{"formula": "MgPd₆In₅", "sg": "Cmmm", "xc": "r²SCAN", "bulk modulus [GPa]": 129}
{"formula": "CaSnO3", "sg": "R-3", "case": "Ca on Sn's site, in the growth that favours it most", "xc": "r2SCAN with HSE06 band edges", "remark": "further charges may be stable", "formation energy E_f of the defect with charge 0 for a Fermi level at the top of the valence band [eV]": 5.38, "formation energy E_f of the defect with charge -1 for a Fermi level at the top of the valence band [eV]": 5.48, "formation energy E_f of the defect with charge -2 for a Fermi level at the top of the valence band [eV]": 7.59}
{"formula": "boron nitride", "sg": "Fmm2", "xc": "r²SCAN", "refractive index for polarisation parallel to the a-axis": 2.110, "refractive index for light polarized along the b axis": 1.617, "refractive index for light polarized along the c axis": 2.117, "experimental value": "BN (P63/mmc): refractive index 2.0501 (single crystal, at 589 nm, in the basal plane, imaging spectroscopic ellipsometry); BN (phase not stated): refractive index 2.05 (along c, at 540-3540 GHz)"}
{"formula": "zinc-blende indium phosphide", "case": "phosphorus-site selenium complexed with phosphorus-site selenium (Se(P)–Se(P))", "xc": "r²SCAN", "lowest obtained energy ΔE_min at 5.91 Å defect spacing and charge +2, measured from the closest-pair configuration [eV]": -0.08}
{"formula": "MnCr2VTe6", "sg": "I41/amd", "case": "(001) surface", "xc": "r²SCAN", "work function [eV]": 5.3}
{"formula": "lead titanate", "sg": "P2₁/c", "xc": "r²SCAN", "O 2p electron count per atom (filled states)": 4.9, "occupied O 2p band centre relative to the VBM [eV]": -2.79}
{"formula": "C₆H₇N₃O₃", "sg": "P2₁2₁2₁", "case": "nitrogen vacancy (V(N)), 4a site at x = 0.19, y = 0.93, z = 0.87, in equilibrium with the competing phases the host would decompose into", "xc": "r2SCAN+rVV10 with HSE06 band edges", "remark": "Its formation energy is below zero at every Fermi level, so either the crystal takes up this defect in bulk, or a competing phase that would limit it isn't listed", "ΔHf (EF = E_VBM + Eg/2) [eV]": -1.54}
{"formula": "Sc₂HfSe₄", "sg": "Cmmm", "xc": "r²SCAN", "plasma energy [eV]": 3.96, "rms Fermi velocity ⟨v_F²⟩^(1/2) [×10⁵ m/s]": 5.33, "ρ·λ [×10⁻¹⁶ Ω m²]": 17.7, "lowest plasma frequency ωp [eV]": 3.58, "largest principal value of ωp [eV]": 4.45, "resistivity–mean free path product along the best axis [×10⁻¹⁶ Ω m²]": 14.5}
{"formula": "MnSbO", "sg": "P4/nmm", "xc": "r2SCAN+rVV10", "bulk modulus [GPa]": 64}
{"formula": "C₂₁H₁₄ClNO", "sg": "P-1", "xc": "r2SCAN+rVV10", "avg. Bader vol. (C) [Å3]": 10.6, "avg. Bader vol. (H) [Å3]": 6.7, "avg. Bader vol. (O) [Å3]": 17.9, "avg. Bader vol. (N) [Å3]": 11.1, "avg. Bader vol. (Cl) [Å3]": 31.7}
{"formula": "tellurium", "sg": "R-3", "case": "at 1 gigapascals", "xc": "sX-LDA", "calculated bandgap energy [eV]": 0.8, "experimental value": "Te (trigonal) at ambient pressure: band gap 0.33 eV (thermal gap)"}
{"formula": "RbHgF5", "sg": "C2/m", "xc": "r²SCAN", "square root of the a-axis mean-square displacement of F at 298 K [Å]": 0.191, "√⟨u_b²⟩ of F at 298 K [Å]": 0.204, "root-mean-square displacement of fluorine along the c axis at 298 K [Å]": 0.187}
{"formula": "La₃Ir₄Al₇", "sg": "C2/m", "xc": "r²SCAN", "reflectance (λ = 450 nm) [%]": 51, "reflectance (λ = 550 nm) [%]": 57, "reflectance (λ = 633 nm) [%]": 58, "reflectance (λ = 650 nm) [%]": 58}
{"formula": "amorphous Al39Si35Ba26 oxide", "xc": "r2SCAN+rVV10", "remark": "a learned potential made the glass", "density ρ [g/cm³]": 3.52}
{"formula": "ZrSn", "sg": "Pnma", "xc": "r²SCAN", "unscreened Drude plasma frequency ħω_p [eV]": 2.13, "minimum unscreened plasma energy over polarizations [eV]": 2.04, "lowest plasmon energy [eV]": 15.74, "solar-weighted absorptance of an optically thick sample [%]": 47, "visible light transmission (VLT) through a 10 nm film [%]": 27, "spectral extent of optical hyperbolicity [eV]": 0.00}
{"formula": "CeMo₂SbO₉", "sg": "C2/c", "xc": "r2SCAN+U", "E(VB) − E(VB−1) in the spin channel of the valence-band maximum [eV]": 0.00, "energy distance to the opposite-spin VBM [eV]": 2.29}
{"formula": "Na3BiNi2O6", "sg": "C2/m", "case": "double counting: following, bands: r2scan, kelvin: 600", "xc": "r2SCAN+DMFT at 600 K", "smaller of the magnetic-ion shares of the valence and conduction band edge states in DMFT, taken as 0 when no gap exists or a wide band sets it [%]": 1}
{"formula": "bismuth sulfobromide", "sg": "P2₁/m", "case": "+1.6% (100) biaxial strain", "xc": "rVV10", "lowest zone-center optical phonon frequency (negative if imaginary) [cm⁻¹]": 37.22}
{"formula": "KCdFBr₂", "sg": "P2₁/m", "xc": "HSEsol", "calculated bandgap energy [eV]": 4.3}
{"formula": "HfSi₅C₆", "sg": "R3", "case": "+1.5% (0001) biaxial strain", "xc": "r²SCAN", "atomic volume [Å3/atom]": 11}
{"formula": "m-zirconia", "xc": "r²SCAN", "calculated direct gap Eg^dir [eV]": 4.18, "experimental value": "smallest direct gap 5.3 eV (monoclinic, electron energy loss spectroscopy)"}
{"formula": "PbMnF₄", "sg": "C2/c", "xc": "r2SCAN+U", "ΔEf [eV/atom]": -2.8}
{"formula": "Tl₃CuNb₂Se₁₂", "sg": "P2₁/c", "xc": "HSE06+D3", "remark": "D3 may have made this false", "ΔEf [eV/atom]": -0.5}
{"formula": "Ni4Sn3Sb", "sg": "Pmm2", "case": "(010) surface, ending in half a plane of SnSb over 2 Ni", "xc": "r²SCAN", "mean tensile surface stress (τ11 + τ22)/2 [N/m]": 0.4}